| Compound | Symmetry | Case | Theory | Result | experiment |
|---|---|---|---|---|---|
| delta′-NbN | P63/mmc | - | PBEsol | ρ(300 K) 15 uOhm cm | NbN (cubic, Fm-3m): resistivity = 58 μΩ cm |
| Li2MgIn | No. 225 | - | r2SCAN | net spin moment 0.0 Bohr magnetons per atom | - |
| Co2Ge3Se4S4 | I-4 | - | r2SCAN | atomic volume 23 A^3/atom | - |
| CuNiAl3 | No. 156 | - | PBEsol | lowest Γ-point phonon frequency excluding acoustic modes (imaginary reported as negative) 166.5 cm⁻¹; basal-plane resistivity due to electron-phonon scattering at 300 K 4.514 uOhm cm; phonon contribution to the c-axis resistivity at 300 K 6.051 uOhm cm; electron-phonon coupling constant λ 0.147; mean free path l_e of conduction electrons at 300 K 30.43 nm | - |
| TiSiC2 | R3m | -1% uniaxial strain along [1-100] | PET-OMat-S (machine-learned potential) | strain energy E_s 1.156 meV per atom; uniaxial stress (tension positive) -2.929 GPa | - |
| Li2AgSn | No. 216 | - | PBEsol | calculated density 5.905 g cm⁻³; nearest-neighbor distance averaged over all atoms 2.800 Å; lattice parameter along the a axis 6.467 Å; ⟨d⟩ from the Sn site to its 8 NNs 2.800 Å | a = 6.552 Å (diffraction) |
| cubic perovskite potassium vanadium trifluoride | - | - | r²SCAN+U | computed smallest direct band-gap energy E_g,dir 2.96 eV | - |
| IrTeBr | No. 198 | - | optB86b-vdW | atomic volume 22 A^3/atom | - |
| tritellurium dichloride | No. 14 | - | r²SCAN+rVV10 | net spin moment 0.0 Bohr magnetons per atom | - |
| boron nitride | No. 187 | two-dimensional (2D) nanosheet, N = 4 layers | LDA | cleavage energy E_cl 0.2 J/m2 | - |
| Ag3SO4 | No. 225 | - | LDA | calculated density 6.82 g cm⁻³ | - |
| TaBeB | P-6m2 | - | linear response in PBEsol | electron-phonon coupling constant λ 0.05 | - |